Calculated properties

| crystal | symmetry | case | functional | remark | result | experimental value |
|---|---|---|---|---|---|---|
| In₃AlSb₄ | P4̄3m, cubic | point defect Si_{Al} | r2SCAN+rVV10 with HSE06 band edges | - | charge-state transition level (+/0) referenced to the VBM 0.83 eV; charge-state transition level (+/0) under the CBM 0.00 eV | - |
| MgHfF₆ | R3̄, rhombohedral | holes in the valence band | HSE06 with spin–orbit coupling | The holes are so heavy that they may hop rather than move in bands, which the calculation assumes | maximum power factor divided by relaxation time at 300 K 30 ×10¹⁰ W/(m K² s); maximum power factor divided by relaxation time at 600 K 38 ×10¹⁰ W/(m K² s); maximum power factor divided by relaxation time at 900 K 39 ×10¹⁰ W/(m K² s) | - |
| SrAl2O4 | P21 | - | LDA | - | calculated smallest direct band-gap energy Eg,dir 4.41 eV | optical gap 6.5 eV (onset of fundamental absorption in VUV spectra) |
| AcMnN₂ | C2, monoclinic | - | r2SCAN | - | bulk modulus 121 GPa | - |